When Y₂CdS₄ thiospinel is calculated with r2SCAN+rVV10 and r2SCAN, the strongest infrared line is 208 cm-1, the strongest infrared line's intensity is 2040 km/mol, the total infrared intensity is 3350 km/mol and the highest polar longitudinal frequency is 345 cm-1.
When tetragonal LaSc₂Al (space group P4/mmm, tetragonal) is calculated with r2SCAN, the magnetic moment is 0.00 μB per atom.
When Nb4Ru4Ir (space group I4/mmm) is calculated with r2SCAN, the volume is 15.6 Å³ per atom.
When BaMgZn2Al2 (space group P-3m1) is calculated with r2SCAN, the field gradient's asymmetry (Zn) is 0.00, the quadrupole coupling size (Zn) is 12.0 MHz, the highest NQR line (Zn) is 3.60 MHz, the field gradient Vzz (Al) is 2.01 ×10²¹ V/m², the field gradient's asymmetry (Al) is 0.00 and the quadrupole coupling size (Al) is 7.14 MHz.
When orthorhombic Ba₃Ag₃Zn₈ (space group Immm, orthorhombic) is calculated with r2SCAN, the interband ε2 (0.5 eV) is 68, the interband ε2 (0.75 eV) is 36, the interband ε2 (1 eV) is 26, the interband ε2 (1.25 eV) is 24, the interband ε2 (1.5 eV) is 20 and the interband ε2 (2 eV) is 14.
When Ag (111) [Fm-3m]/InF₃ (0001) [R-3c] is calculated with r2SCAN+rVV10, the shortest distance across is 2.28 Å and the interface dipole is -1.66 eV.
When monoclinic K₂ZnZrS₄ (space group P2/m, monoclinic) is calculated with r2SCAN, the hole mass (harmonic mean over directions) is 0.629 m_e.
We ran r2SCAN+rVV10 on rhombohedral Ti₂Te₃ (space group R-3c, rhombohedral) and found that its electrons per atom (filled shells, Ti 3d) is 2.9, its band centre from the Fermi level (filled shells, Ti 3d) is -2.10 eV, its electrons per atom (filled shells, Te 5s) is 1.8, its band centre from the Fermi level (filled shells, Te 5s) is -11.62 eV, its electrons per atom (filled shells, Te 5p) is 4.5 and its band centre from the Fermi level (filled shells, Te 5p) is -3.27 eV.
We ran DD-RSH-CAM on an oxygen-site vacancy (V_O) in rhombohedral Sr₆CaHf(BO₃)₆ (space group R-3, rhombohedral) (18f site, fractional coordinates 0.01, 0.26, 0.19) and found that its transition level above valence band (+2/0) is 5.52 eV, its transition level below conduction band (+2/0) is 3.04 eV, its transition level above valence band (0/-1) is 7.52 eV, its transition level below conduction band (0/-1) is 1.05 eV, its transition level above valence band (-1/-2) is 7.94 eV and its transition level below conduction band (-1/-2) is 0.63 eV.
When monoclinic KPbFeOF₆ (space group C2/m, monoclinic) is calculated with r2SCAN+U, the mean Bader basin volume (K) is 17.6 Å³, the mean Bader basin volume (Pb) is 23.1 Å³, the mean Bader basin volume (Fe) is 7.4 Å³, the mean Bader basin volume (O) is 13.8 Å³ and the mean Bader basin volume (F) is 15.1 Å³.
When oxygen replacing fluorine (O_F) in fluorite CaF₂ is calculated with DD-RSH-CAM, the transition level above valence band (+2/+1) is 3.51 eV, the transition level below conduction band (+2/+1) is 9.83 eV, the transition level above valence band (+1/0) is 4.54 eV and the transition level below conduction band (+1/0) is 8.80 eV.
We ran r2SCAN+rVV10 on AmI2 (space group P21/c) and found that its elastic constant (C46) is -1.1 GPa.
We ran SCAN+rVV10 on orthorhombic ordered Mg₀.₆Zn₀.₄O (space group Immm, orthorhombic) and found that its volume is 9.3 Å³ per atom.
When Np(SeO3)2 (space group P21/c) is calculated with r2SCAN+U, the formation energy is -1.83 eV per atom.
When cubic NbCo₄Ru (space group F-43m, cubic) is calculated with r2SCAN, the permittivity at 633 nm (ε1) is 1.6 and the permittivity at 633 nm (ε2) is 28.
We ran BEEF-vdW on cubic double perovskite Sr₂AlNbO₆ (biaxially strained by +2.25% in the (111) plane, cell otherwise fixed) and found that its theoretical smallest direct gap is 3.024 eV.
We ran r2SCAN+rVV10 on RbNa3Ga4Se6 (space group C2/m) and found that its electron mass (at 5° from the normal to the bc plane) is 0.20 m_e, its electron mass (along b) is 0.21 m_e and its electron mass (at 5° from c) is 0.37 m_e.
When monoclinic Sr₃In₇Ga₄ (space group C2/m, monoclinic) is calculated with r2SCAN, the mean Bader charge (Sr) is 1.35 e, the mean Bader charge (In) is -0.24 e and the mean Bader charge (Ga) is -0.59 e.
We ran r2SCAN on Mg3AsN (space group R-3c) and found that its electrons per atom (filled shells, As 4s) is 1.8, its band centre from the valence band top (filled shells, As 4s) is -10.39 eV, its electrons per atom (filled shells, As 4p) is 5.0, its band centre from the valence band top (filled shells, As 4p) is -2.16 eV, its electrons per atom (filled shells, N 2p) is 5.1 and its band centre from the valence band top (filled shells, N 2p) is -2.97 eV.
When the (0001) surface of Fe13Cu2Si4 (space group R-3m) is calculated with RPBE, the adsorption energy of H by RPBE is -0.34 eV.
Measurements on CdP4 (P21/c) find a band gap of 1.0 eV (monoclinic). We ran B3LYP on monoclinic CdP₄ (space group P2₁/c, monoclinic) (r²SCAN-relaxed geometry) and found that its theoretical least direct gap is 1.71 eV.
We ran r2SCAN with HSE06 band edges on magnesium replacing gallium (Mg_Ga) in orthorhombic Ba₂InGaO₅ (space group Imma, orthorhombic) (remark: further charges may be stable) and found that its unpaired electrons (charge 0) is 1 and its unpaired electrons (charge -1) is 0.00.
When HfGa3 (I4/mmm) is measured, the formation enthalpy is -169.6 kJ/mol, or -0.4394 eV/atom (298 K, direct synthesis calorimetry). When D022 HfGa3 (space group I4/mmm) is calculated with the RPA on formation and cohesion (on r2SCAN's orbitals), the cohesive energy by the RPA is 4.02 eV per atom and the formation energy by the RPA is -0.39 eV per atom.
We ran r2SCAN+rVV10 on CoAl (110) [Pm-3m]/CoGe (110) [C2/m] and found that its work of separation is 3.77 J/m², its shortest distance across is 2.26 Å and its contact potential is 0.0841 eV.
When tetragonal La₅ZnSe₄ (space group I4/m, tetragonal) is calculated with r2SCAN+rVV10, the field gradient Vzz (Zn) is -1.20 ×10²¹ V/m², the field gradient's asymmetry (Zn) is 0.00, the quadrupole coupling size (Zn) is 3.54 MHz, the highest NQR line (Zn) is 1.06 MHz, the field gradient Vzz (Se) is 1.88 ×10²¹ V/m² and the field gradient's asymmetry (Se) is 0.59.
We ran LDA on orthorhombic Zr₂Zn₃Ga (space group Pmm2, orthorhombic) and found that its formation energy is -0.46 eV per atom.
When triclinic Ca₄ZrN₄ (space group P-1, triclinic) is calculated with HSE06, the theoretical least direct gap is 2.25 eV.
When tetragonal Pd₄Au₅ (space group I4/mmm, tetragonal) is calculated with r2SCAN (remark: doubtful: it includes the strain energy of another functional's geometry), the formation energy is -0.09 eV per atom.
We ran r2SCAN+rVV10 and r2SCAN on cubic Cd₃BeSe₄ (space group P-43m, cubic) and found that its electron Frohlich coupling is 0.454, its electron polaron binding is 13 meV, its electron polaron mass is 0.15 m_e, its hole Frohlich coupling is 1.48, its hole polaron binding is 43 meV and its mean longitudinal polar phonon is 29 meV.
When calcium replacing sodium (Ca_Na) in orthorhombic Na₂CuH₃ (space group Cmce, orthorhombic) (8f site, fractional coordinates 0, 0.15, 0.57) is calculated with HSE06, the transition level above valence band (+1/-1) is 2.92 eV and the transition level below conduction band (+1/-1) is 0.73 eV.
We ran r2SCAN on trigonal MgCo₈Ru₃ (space group P-3m1, trigonal) and found that its magnetic moment is 1.38 μB per atom.
We ran r2SCAN+rVV10 with HSE06 band edges on S vacancy in 3R-MoSeS (space group R3m) and found that its zero phonon line (hole capture at charge -1) is 0.87 eV, its relaxation energy (hole capture at charge -1) is 0.08 eV, its emission peak if radiative (hole capture at charge -1) is 0.80 eV and its emission width at 300 K (hole capture at charge -1) is 0.15 eV.